- CrRu3Ga2 [P4/mmm]: r2SCAN Fermi-level DOS projected onto Cr 3d orbitals (per eV per Cr atom) 0.92, Fermi-level DOS projected onto Ru 4d orbitals (per eV per Ru atom) 0.76, Fermi-level DOS projected onto Ga 4s orbitals (per eV per Ga atom) 0.021, Fermi-level DOS projected onto Ga 4p orbitals (per eV per Ga atom) 0.10
- Sr<sub>3</sub>Pd<sub>2</sub>Al<sub>9</sub> [Immm, no. 71], tin replacing aluminum (Sn<sub>Al</sub>) (4-fold site), 11.1% Sn doping: r²SCAN+D3(BJ)-ATM+SOC density of states within about 0.4 eV of the Fermi energy 0.373 states/eV per atom
- CsSbS<sub>2</sub> [P2<sub>1</sub>/c, no. 14]: rev-vdW-DF2 computed VBM–CBM gap 1.7 eV
- SrLa<sub>2</sub>Ge<sub>6</sub> [P6/mmm, no. 191]: r2SCAN elastic constant C<sub>11</sub> 76.0 GPa, elastic constant C<sub>12</sub> 75.5 GPa, elastic constant C<sub>13</sub> 34.3 GPa, elastic constant C<sub>33</sub> 94.1 GPa, elastic constant C<sub>44</sub> 35.9 GPa
- Mg2YWO6 [R3]: PBEsol computed VBM–CBM gap 0.0 eV
- KGaSnS<sub>4</sub> [I-4, no. 82], -0.75% (001) biaxial strain: r2SCAN static relative permittivity 7
- Sr<sub>16</sub>CuCo<sub>7</sub>Mo<sub>8</sub>O<sub>48</sub> [P-1, no. 2]: r²SCAN+U shear modulus 58 GPa, elastic modulus (E) 153 GPa
- C12H12Cl4N2Pt [P-1]: r²SCAN with spin–orbit coupling energy separation of the spin-split valence bands 0.00 meV, VB spin-splitting coefficient α 0.00 eV Å, conduction-electron spin splitting 0.00 meV, CB spin-splitting coefficient α 0.00 eV Å
- HfPt<sub>2</sub>Zn<sub>2</sub> [Fddd, no. 70]: r2SCAN unscreened intraband plasma energy 2.35 eV, lowest bare plasma energy over all polarisations 1.98 eV, energy of the lowest-lying plasmon 11.73 eV, percentage of solar radiation absorbed by an opaque slab 45 %, VLT (10 nm film) 20 %, spectral width of the hyperbolic regime 0.00 eV
- TiNbTe<sub>4</sub> [P2/m, no. 10]: r²SCAN+rVV10 D(E<sub>F</sub>) with spin-orbit interaction 0.60 per eV per atom
- Na<sub>2</sub>CuAs [Cmcm, no. 63]: r2SCAN volume 21 Å³ per atom
- ZnScAlO<sub>4</sub> [Cmcm, no. 63]: r2SCAN volume 11 Å³ per atom
- Pt2In2As [P3m1], (01-11) surface: r2SCAN (remark: perhaps lowered by a distortion) surface formation energy 0.6 J m-2
- Ba2BiNbO6 [R3]: rev-vdW-DF2 computed VBM–CBM gap 2.9 eV [experiment: Ba2BiNbO6 (double perovskite, R-3): band gap 2.8 eV (film, 300 K, UV-vis-NIR absorption)]
- MnVSb2O8 [Cmmm], 121Sb Mössbauer spectrum: r2SCAN Sb IS vs. InSb 7.69 mm/s, quadrupolar coupling constant at the Sb nucleus -3.67 mm/s, V<sub>zz</sub> at the Sb nucleus 8.37 ×10²¹ V/m², Sb quadrupolar asymmetry parameter η<sub>Q</sub> 0.34
- Zr3Sn2Se8 [C2/m], Sn on Se's site, site 4i at 0.11 0 0.4: r²SCAN+rVV10 with HSE06 band edges (remark: further charges may be stable) E(2−/0) - E<sub>VBM</sub> 0.53 eV, E<sub>CBM</sub> - E(2−/0) 0.37 eV
- Na<sub>5</sub>NiO<sub>2</sub>S [P4/mmm, no. 123]: r2SCAN electron density-of-states effective mass 20 m₀, effective DOS N<sub>c</sub> (T = 300 K) 2.2e+21 cm⁻³, splitting between the lowest CB and the next like-spin CB 0.33 eV, m<sub>h</sub>* 30 m₀, m<sub>dh</sub>* 14 m₀, effective density of states in the valence band at room temperature 1.3e+21 cm⁻³
- Zr<sub>2</sub>RuZn<sub>3</sub> [R-3m, no. 166]: r2SCAN magnetic moment on the zirconium atom 0.43 μ_B, magnetic moment on the ruthenium atom -0.23 μ_B
- TaN(100) [Fm-3m] deposited on ZrSiSe(001) [P4/nmm]: r²SCAN+rVV10 work of separation per unit area 1.39 J m-2, minimum interfacial distance 2.76 Å, ΔΦ (TaN relative to ZrSiSe) -2.09 eV
- Sr(Bi<sub>0.75</sub>Sb<sub>0.25</sub>)<sub>2</sub>O<sub>6</sub> [P-31m, no. 162], configurationally random alloy: HSE06 computed fundamental gap including spin–orbit effects 2.99 eV
- Sr<sub>2</sub>PdGa<sub>3</sub>Ge<sub>4</sub> [P-4m2, no. 115]: r2SCAN size of the Pd NMR quadrupolar coupling C<sub>Q</sub> 52.7 MHz, highest-frequency Pd NQR line 15.8 MHz
- NiInF6 [P-1]: r²SCAN+U shifted to the HSE06 gap direct-transition absorption onset at α = 1 × 10⁴ cm⁻¹ 3.09 eV, computed absorption threshold measured from the band-gap energy 0.22 eV, coefficient of direct absorption for 589 nm light 0.00 per μm, η<sub>max</sub> of an ideal 0.5 μm thick solar cell (direct transitions only) 2.3 %
- MnPd<sub>5</sub> [Amm2, no. 38], uniaxial ε_[100] = +1.5%, ε<sub>⊥</sub> = 0: r2SCAN density of states within about 0.4 eV of the Fermi energy 1.208 states/eV per atom, highest spin moment of any atom 4.334 μ_B, strain energy per atom 2.651 meV atom⁻¹, σ<sub>uniaxial</sub> (tensile > 0) 3.538 GPa
- CuMg5O6 [C2/m], at 600 K: r2SCAN size of cubic forces relative to harmonic forces in per cent for classical thermal motion 20, 4ph percentage of the scattering rate of heat-carrying modes 13